hafnium niobium bismuth hydride HfNb2BiH (Ama2, No. 40) by DFT-r2SCAN → E_f -0.1 eV per atom
Mg4Ni6SiP (R-3m, No. 166) by PBEsol, Reuss's bound at 300 K → PBEsol Reuss bulk modulus KR at 300 K 134 GPa
VV (q = 0) in 3C-SiC with 2 back Sn and strain components (−0.35%, −0.35%, +0.5%) by PBE spin-spin tensor → D 1487 MHz
intermetallic YPd3Be (Pm-3m, No. 221) by DFT-r2SCAN → magnetic moment 0.0 μB/atom
wurtzite ZnS, initially wurtzite by HSE06@PBE → computed electronic band gap 3.5 eV; vs expt.: band gap 3.89 eV (2H)
intermetallic LaCu2 (P6/mmm, No. 191), +0.8% [0001] uniaxial strain by DFT-PBEsol → V/N 20 Å3/atom; vs expt.: unstrained LaCu2 (P6/mmm): volume 20.76 Å³/atom (diffraction)
sodium palladium hydride NaPd3H2 (I4/mmm, No. 139) by DFT-r2SCAN → V/N 11 Å3/atom
RbHoO2 (R-3m) by DFT-PBE (remark: 4f moments left out) → magnetic moment 0.0 μB/atom
L12 PtCu3, +1.5% equibiaxial strain in (111), other strain components zero by DFT-PBEsol (remark: without LO-TO splitting) → ω_max(Γ) 226 1/cm
K2SiH6 (Fm-3m) by DFT-PBE → D_calc 1.53 g/cc, energy relative to the most stable decomposition products -55 meV per atom, cohesive energy 2.39 eV per atom
simple cubic As by DFT (LDA) → computed electronic band gap 0.0 eV; vs expt.: As (amorphous): band gap 1.18 eV (300 K)
Rb2SbCl5 (I4mm, No. 107) by r2SCAN+rVV10 → V/N 31 Å3/atom
Li5BiS4 (R-3m) by r2SCAN+D4 → energy relative to the most stable decomposition products 21 meV per atom
cadmium hafnium fluoride CdHfF6 (Fm-3m, No. 225) by DFT-HSE06 → computed electronic band gap 8.0 eV
SnGe2S3Se3 (P31m, No. 157) by r2SCAN+D3(BJ)-ATM (remark: doubtful) → hole effective mass (harmonic mean over directions) 0.567 mₑ
Ca2Pd (Pnma), wavelength: 633, thickness: 10 by PBEsol, for the best-conducting or the mean polarisation → lowest plasmon energy ħω_p (highest-conductivity or averaged polarization) 9.05 eV
intermetallic Sc2TcPt (Fm-3m, No. 225) by DFT-PBEsol → ρph(300 K) along the most conductive axis 6.16 μΩ-cm, electrical resistivity anisotropy ratio (max/min) 1.00, phonon-limited electrical resistivity at 77 K from the Ziman formula 0.82 μΩ-cm, phonon-limited TCR at 300 K 0.37 % per K, τ_Drude(300 K) 21.5 fs, plasma frequency (PBEsol) 6.08 eV
NbWCN (P3m1, No. 156) by DFT-PBE → V/N 11 Å3/atom
HgO (Cmcm) by rev-vdW-DF2 → V/N 18 Å3/atom; vs expt.: HgO (Imm2): volume 16.13 Å³/atom (diffraction)
Rb3VF5 (P4/mmm) by r2SCAN+U → magnetic moment 0.0 μB/atom
potassium iodide KI (Fm-3m, No. 225) by RPBE → computed minimum direct band gap 4.033 eV; vs expt.: band gap 6.07 eV (NaCl structure)
MgGeN2 (R-3m, No. 166) by DFT-PBEsol → V/N 9 Å3/atom
scandium magnesium germanide ScMgGe (P6_3mc, No. 186), at the lattice parameters of ScAuGe by optB86b-vdW → density of electronic states g(E) within roughly 0.2 eV on either side of the Fermi level 0.606 states/eV per atom
rhombohedral AsI3, scheme: MBD, parts: molecules by PBE+MBD → volume calculated with PBE plus many-body dispersion (MBD) 38.21 Å3/atom; vs expt.: volume 40.19 Å³/atom (diffraction)
strontium magnesium silicide SrMgSi (Pnma, No. 62) by DFT-HSE06 → computed Eg (direct) 0.38 eV
calcium beryllium nitride CaBe2N2 (I4/mcm, No. 140) by r2SCANh → computed electronic band gap 3.6 eV
rutile SnO2 (P42/mnm), +1.5% biaxial strain in the (001) plane by AM05 → elastic strain energy 4.370 meV per atom, direction-averaged in-plane stress σip (positive for tension) 3.567 GPa
lithium vanadium molybdenum oxide LiVMo3O12 (P1, No. 1) by DFT-HSE06 → computed Eg (direct) 3.37 eV
CsCl-type LuAu by DFT (LDA) → E_f -0.9 eV per atom
zincblende GaAs, (111) in-plane biaxial strain of -1.5% by MS2 → V/N 22 Å3/atom; vs expt.: unstrained GaAs (F-43m): volume 22.59 Å³/atom (diffraction)
intermetallic LuRh2Sn (Fm-3m, No. 225) by DFT-r2SCAN → magnetic moment 0.2 μB/atom
intermetallic W7Ti (P-4m2, No. 115) by DFT-r2SCAN → computed electronic band gap 0.0 eV